{"compound": "CrInScF₆", "space_group": "C2", "system": "(100)-oriented surface, thickness t = 11.6 Å", "method": "r²SCAN+rVV10", "largest spin moment on one atom [μB]": 3.240}
{"compound": "NbVO₄", "space_group": "C2/m", "method": "HISS", "largest spin moment on one atom [μB]": 1.631}
{"compound": "rosiaite-type MnSb₂O₆", "method": "MS2", "largest spin moment on one atom [μB]": 4.564, "experiment": "MnSb2O6 (P321): ordered moment 4.12 μB (for Mn, 6 K, neutron powder diffraction)"}
{"compound": "double perovskite OsFeCa₂O₆", "method": "PBEsol+U", "largest spin moment on one atom [μB]": 4.154}
{"compound": "CuSn₂O₂Cl₂", "space_group": "C2/m", "method": "r²SCAN+rVV10", "largest spin moment on one atom [μB]": 0.640}
{"compound": "Ru₃Cd₂O₈", "space_group": "C2/m", "method": "HSE06 hybrid DFT", "largest spin moment on one atom [μB]": 1.363}
{"compound": "Ni₄CaO₈", "space_group": "R-3m", "method": "r2SCAN meta-GGA", "largest spin moment on one atom [μB]": 1.686}
{"compound": "RuLaBa₂O₆", "space_group": "Fm-3m", "method": "r²SCAN+D3(BJ)-ATM", "remark": "not the ground state", "largest spin moment on one atom [μB]": 1.816, "experiment": "RuLaBa2O6 (P-1): ordered moment 1.96 μB (powder, for Ru, neutron diffraction)"}
{"compound": "CrWO₄", "space_group": "Cmmm", "system": "Mo_W center, 1/4 substitution", "method": "r2SCAN meta-GGA", "remark": "not the ground state", "largest spin moment on one atom [μB]": 2.631}
{"compound": "AuUSb₂", "space_group": "P4/nmm", "system": "+2% (001) biaxial strain", "method": "HSEsol", "remark": "doubtful: the result may have an error that comes from the set-up or the analysis", "largest spin moment on one atom [μB]": 2.262}
{"compound": "RuLaCa₂O₆", "space_group": "R-3", "method": "MGGAC", "largest spin moment on one atom [μB]": 2.257, "median energy of the optical transitions [eV]": 6.547}
{"compound": "wolframite-type MoNiO₄", "space_group": "P2/c", "system": "+2% (010) biaxial strain", "method": "DFT-LDA", "remark": "not the ground state", "largest spin moment on one atom [μB]": 1.483, "experiment": "unstrained MoNiO4 (C2/m): ordered moment 1.62 μB (for Ni, 1.5 K, neutron powder diffraction)"}
{"compound": "ZnVMg₆O₈", "space_group": "P4/mmm", "method": "r2SCAN meta-GGA", "largest spin moment on one atom [μB]": 2.365}
{"compound": "FeLiF₆", "space_group": "R-3", "system": "shear strain of +1.8% between the [0001] and [11-20] directions", "method": "DFT (PBEsol)", "largest spin moment on one atom [μB]": 2.217, "energy relative to the unstrained cell [meV/atom]": 0.209, "shear stress [GPa]": 0.314}
{"compound": "FeCsI₂Br", "space_group": "C2/m", "system": "FM configuration", "method": "r2SCAN meta-GGA", "largest spin moment on one atom [μB]": 3.408}
{"compound": "MnNaSi₂O₆", "space_group": "C2/c", "system": "spins antiparallel between neighbouring (001) planes", "method": "LAK", "largest spin moment on one atom [μB]": 3.703}
{"compound": "CoOsF6", "space_group": "R-3", "method": "r²SCAN+rVV10", "largest spin moment on one atom [μB]": 2.709}
{"compound": "Cr₂MnS₄", "space_group": "P-1", "method": "DFT-LDA", "largest spin moment on one atom [μB]": 3.473, "experiment": "Cr2MnS4 (Fd-3m): ordered moment 4.7 μB (powder, for Mn, 4.2 K, neutron diffraction)"}
{"compound": "ScGdO₂", "space_group": "R-3m", "system": "under an applied pressure of 8 GPa", "method": "SCAN+rVV10", "largest spin moment on one atom [μB]": 6.836}
{"compound": "NiCu2Mn2O6", "space_group": "R3", "method": "TM", "largest spin moment on one atom [μB]": 2.735}
{"compound": "orthorhombic CuGeO₃", "system": "-1% (001) biaxial strain", "method": "HSE06+D3(BJ)", "remark": "not the ground state", "largest spin moment on one atom [μB]": 0.775, "energy relative to the unstrained cell [meV/atom]": 1.417, "mean in-plane stress, positive in tension [GPa]": -1.956}
{"compound": "C6H18Cr2N12", "space_group": "R-3", "system": "at 4 GPa", "method": "rVV10", "largest spin moment on one atom [μB]": 2.628}
{"compound": "elpasolite-type K2LiFeF6", "space_group": "Fm-3m", "method": "DFT (PBEsol)", "largest spin moment on one atom [μB]": 4.029}
{"compound": "HfFeLaBaO₆", "space_group": "I-4", "method": "r2SCAN meta-GGA", "remark": "not the ground state", "largest spin moment on one atom [μB]": 4.126, "median energy of the optical transitions [eV]": 7.917}
{"compound": "MnKCsF₂Cl₄", "space_group": "I-4m2", "method": "r²SCAN+rVV10", "largest spin moment on one atom [μB]": 2.667}
{"compound": "antifluorite K2ReCl6", "space_group": "Fm-3m", "system": "+1.5% uniaxial strain along [001]", "method": "PBEsol+SOC", "remark": "not the ground state", "largest spin moment on one atom [μB]": 2.191, "largest orbital moment on one atom, in size [μB]": 0.068, "experiment": "unstrained K2ReCl6 (Fm-3m): ordered moment 2.6 μB (for Re, neutron diffraction)"}
{"compound": "Sn₃V", "space_group": "I4/mmm", "method": "r²SCAN+D3(BJ)-ATM", "remark": "doubtful: differences from other cells or methods may come from unequal k-meshes, smearings or other settings", "largest spin moment on one atom [μB]": 3.063}
{"compound": "CrMg₁₁Si₁₂O₃₆", "space_group": "Imm2", "method": "DFT (PBEsol)", "largest spin moment on one atom [μB]": 3.204}
{"compound": "GdKTe₂", "space_group": "R-3m", "method": "r2SCAN meta-GGA", "largest spin moment on one atom [μB]": 6.783}
{"compound": "MgC₂", "space_group": "P4₂/mnm", "system": "Ir_Mg center, 1/16 substitution", "method": "HSE06 hybrid DFT", "remark": "doubtful: the result may have an error that comes from the set-up or the analysis", "largest spin moment on one atom [μB]": 0.633}
{"compound": "m-NbLaO₄", "system": "vanadium replacing lanthanum, 1/4 substitution", "method": "HSE06 hybrid DFT", "remark": "doubtful: differences from other cells or methods may come from unequal k-meshes, smearings or other settings", "largest spin moment on one atom [μB]": 1.688}
{"compound": "Ti₄S₃O₃", "space_group": "C2", "method": "HSE06 hybrid DFT", "largest spin moment on one atom [μB]": 0.784}